Computed values

Task: estimate the HSE06 result for a neutral germanium-on-gallium antisite defect (Ge(Ga)) in Rh5Ga2Ge (space group Pbam) (calculated in a cell of 32 atoms).
Answer: density of states within about 0.4 eV of the Fermi level 0.377 states/eV per atom

Q: What does PBEsol give for TaAuPtPd (space group I-4m2)?
A: The formation energy is -0.42 eV per atom.

Measurements on AuGa (Pnma) find a = 6.267, b = 3.421, c = 6.397 Å (diffraction, on the paper's own axes).
Q: What does PBEsol give for AuGa (space group Pnma)?
A: The lattice constant a is 6.053 Å, the lattice constant b is 3.634 Å, the lattice constant c is 6.321 Å, the density is 12.74 g/cm³ and the mean distance to the nearest neighbour is 2.598 Å.

Measurements on TbFeO3 (Pnma) find a static permittivity of 21.7 (orthorhombic perovskite, single crystal, along c, 300 K, infrared reflectivity fit).
Task: estimate the PBEsol+U result for TbFeO3 (space group Pnma) (remark: on the crystal relaxed again in that, with a U of 3.5 eV on Fe).
Answer: static dielectric constant 26.6

Task: estimate the r2SCAN result for Cd2Zn6SeSTe6 (space group Cm).
Answer: calculated band gap 1.29 eV

Task: estimate the HSE06 result for a substitutionally disordered alloy of Nb0.75Ta0.25ON (space group P2_1/c).
Answer: gaps to the conduction edge at other points (Γ) 2.93 eV and gaps to the conduction edge at other points (near k = (0.42, 0.15, 0.4)) 3.14 eV

Task: estimate the r2SCAN+rVV10 result for KBa3US6 (space group R-3c).
Answer: largest spin moment within a sphere 1.19 μB, mean spin splitting in the top 1 eV of filled states 0.010 eV, mean spin splitting in the bottom 1 eV of empty states 0.009 eV and best other order less best altermagnet -0.2 meV per magnetic atom

Task: estimate the PBE0 result for nitrogen at the oxygen position adjacent to sulfur at the oxygen position (N(O)–S(O)) in beta-gallium oxide.
Answer: transition level above valence band (+3/+1) 1.66 eV and transition level above valence band (+1/-1) 3.33 eV

Q: What does r2SCAN with spin–orbit coupling give for p-type conduction in barium oxide (BaO) (space group P6_3/mmc)?
A: The highest power factor over relaxation time (300 K) is 22 ×10¹⁰ W/(m K² s), the highest power factor over relaxation time (600 K) is 55 ×10¹⁰ W/(m K² s) and the highest power factor over relaxation time (900 K) is 79 ×10¹⁰ W/(m K² s).

Q: What does r2SCAN+D3(BJ) give for neon (Ne) (space group Im-3m) (remark: doubtful: two programs disagree under rVV10)?
A: The volume is 17.7 Å³ per atom.

Q: What does HSE06 give for SrFeSn(PO4)3 (space group R-3)?
A: The calculated least direct gap is 4.32 eV and the calculated band gap with spin-orbit coupling is 4.28 eV.

Q: What does r2SCAN give for the (0001) face of hexacelsian (barium aluminosilicate) (space group P-3) (terminated by half a plane of Ba, with 3 O beneath)?
A: The surface energy is 0.66 J/m².

Q: What does r2SCAN give for MgPt2Cu (space group I4/mmm)?
A: The states at Fermi level with spin-orbit coupling is 0.35 per eV per atom and the cohesive energy with spin-orbit coupling is 4.50 eV/atom.

Task: estimate the r2SCAN+rVV10 result for NaPb2InCl6 (space group R3).
Answer: mean Bader basin volume (Na) 9.9 Å³, mean Bader basin volume (Pb) 25.6 Å³, mean Bader basin volume (In) 31.4 Å³ and mean Bader basin volume (Cl) 32.7 Å³

Task: estimate the r2SCAN+rVV10 result for AgC2O2 (space group P2_1/c).
Answer: electron density of states mass 0.59 m_e, effective density of conduction states at 300 K 1.1e+19 per cm³, distance to the next conduction band 0.88 eV, hole mass 2.7 m_e, hole density of states mass 4.6 m_e and effective density of valence states at 300 K 2.4e+20 per cm³

Q: What does HSE06 give for Sc3GaN4 (space group Pmmn)?
A: The calculated smallest direct gap is 1.536 eV.